Computed values

r2SCAN predicts that the ZnSrAsF (1 0 0) surface (P4/nmm, #129) (outermost layer ZnSrAsF, subsurface ZnSrAsF) has a mean of the two principal surface stresses (tension positive) of 0.1 N/m. r2SCAN predicts that a dilute Al dopant in GaCo$_2$Y$_6$ (Immm, #71) (remark: it replaces Ga) has an E$_{sol}$ at the solubility limit of -0.17 eV and a solute misfit volume of 3.3 Å³ per solute atom. r2SCAN gives RbCsSeO$_3$ (P$\bar{3}$m1, #164) a mean Cs Bader volume of 35.9 Å³, a mean Rb Bader volume of 25.8 Å³, a mean Se Bader volume of 20.5 Å³ and a mean O Bader volume of 18.1 Å³. r2SCAN with spin–orbit coupling predicts that SnHgAg$_2$Te$_2$Se$_2$ (C2, #5) (remark: The undoped crystal's own electrons and holes change the coefficient by 10 μV/K or more up to 10¹⁹ per cm³ at 300 K, up to 10¹⁹ at 600 K and up to 10²⁰ at 900 K, and the second set's often at heavier doping and lower temperature too. Those values, of which some even have their sign reversed, hang on the gap, and on giving electrons and holes the same relaxation time. r2SCAN usually makes a gap too narrow. HSE06 gives these bands a gap of 0.32 eV) has a thermoelectric power of the undoped crystal at room temperature with density-of-states scattering of -113 μV/K, a thermoelectric power of the undoped crystal at 600 K with density-of-states scattering of -78 μV/K and a thermoelectric power of the undoped crystal at 900 K with density-of-states scattering of -59 μV/K. WC gives PbCd3Zn2Se6 (Cm) a calculated electronic band gap of 1.0 eV. r2SCAN+rVV10 gives URb$_2$S$_3$ (C2/m, #12) a nearest-neighbour bond length d(U–S) of 2.74 angstrom and a nearest-neighbour bond length d(Rb–S) of 3.13 angstrom. BEEF-vdW gives interstitial H in Nb3Ru (Fm-3m) (remark: in a cell of 16 atoms) a H binding energy (one added atom) of -0.26 eV and an effective volume of one added hydrogen atom of 3.2 Å³. r2SCAN gives BaMg$_3$P$_4$O$_{14}$ (P2$_1$/c, #14) (temp. 300 K) a phonon thermal conductivity along the a axis of 3.1 W m⁻¹ K⁻¹, a κ$_L$,b of 2.4 W m⁻¹ K⁻¹ and a c-axis lattice thermal conductivity of 3.3 W m⁻¹ K⁻¹. HSE06 with spin–orbit coupling predicts that p-type conduction in ZnMgSe$_2$ (Pmn2$_1$, #31) has a Seebeck coefficient at 900 K and a carrier concentration of 1e+18 cm⁻³ of 700 μV/K, a Seebeck coefficient at 900 K and a carrier concentration of 1e+19 cm⁻³ of 502 μV/K, a Seebeck coefficient at 900 K and a carrier concentration of 1e+20 cm⁻³ of 308 μV/K and a Seebeck coefficient at 900 K and a carrier concentration of 1e+21 cm⁻³ of 138 μV/K. r2SCAN predicts that Ca$_2$NI (P6$_3$/mmc, #194) has a conduction-band Fröhlich electron–phonon coupling constant of 1.85, a conduction-band polaron binding energy of 85 meV, a polaron mass for electrons of 1.0 m0 and a ⟨ħω_LO⟩ of 45 meV. DD-RSH-CAM gives S on F's site in C32H28F6N8O4Zn (P-1) (site 2i at 0.5 1.0 0.66) a charge-state transition level (0/+) referenced to the VBM of 2.56 eV, a charge-state transition level (0/+) under the CBM of 4.64 eV, a charge-state transition level (-/0) referenced to the VBM of 3.19 eV and a charge-state transition level (-/0) under the CBM of 4.01 eV. r2SCAN gives LaNi6As4 (P-6m2) a barycentre of the filled part of the As 4s band referenced to the Fermi energy of -12.22 eV, an As 4p electron count per atom (filled states) of 3.7 and a barycentre of the filled part of the As 4p band referenced to the Fermi energy of -4.82 eV. r2SCAN+rVV10 predicts that Gd$_2$BiO$_2$(001) (I4/mmm)/CdTe(110) (F$\bar{4}$3m) (remark: this method failed a lab check: work of separation) has an interfacial work of separation of 1.94 J/m^2. PET-OMat-S (machine-learned potential) gives SnNiRhPrSb (P4/nmm, #129) a lowest zone-center optical phonon frequency (negative if imaginary) of 60.84 1/cm. HSE06 gives K2PtI6 (P4/mnc) a calculated electronic band gap of 1.4 eV. Experiment gives it a band gap of 1.36 eV (powder). r2SCAN+rVV10 predicts that C$_8$H$_5$BrO$_3$ (P2$_1$/c, #14) has a m$_e$* of 9.30 m0.